Calculated properties

1. barium thallium vanadium oxide Ba₂TlVO₆ (R-3): HSE06 (remark: doubtful) ΔH_f -2.2 eV atom⁻¹
2. BaCu₂Ga₂Al intermetallic (Cmcm): r²SCAN ΔH_f -0.4 eV atom⁻¹
3. ScSb (F-43m): HSE06+D3 ΔH_f -0.5 eV atom⁻¹ [experiment: ScSb (Fm-3m): formation enthalpy = -224 kJ/mol, or -1.161 eV/atom (298 K, direct synthesis calorimetry)]
4. rubidium barium plutonium oxide Rb₂BaPuO₅ (Immm): r2SCAN+U ΔH_f -2.5 eV atom⁻¹
5. tantalum iron aluminum antimonide Ta₂Fe₃AlSb (Pnma): r²SCAN ΔH_f -0.1 eV atom⁻¹
6. gadolinium thallium sulfide GdTlS₂ (R-3m): PBEsol ΔH_f -1.5 eV atom⁻¹
7. C₄H₈Cl₃MnN (Cmc2₁): r2SCAN+rVV10 ΔH_f -0.5 eV atom⁻¹
8. ScNb₃Tc₂Ru₂H (P4/mmm): r²SCAN ΔH_f -0.5 eV atom⁻¹
9. C₆H₈GdNO₉S (P-1): r2SCAN+rVV10 ΔH_f -1.1 eV atom⁻¹
10. Ti6GaC (R-3): PBEsol ΔH_f -0.4 eV atom⁻¹
11. Sr3CuAu2 (Pnma): r2SCAN+rVV10 ΔH_f -0.5 eV atom⁻¹
12. C₁₅H₁₁NO₄S (P-1): r2SCAN+rVV10 ΔH_f -0.2 eV atom⁻¹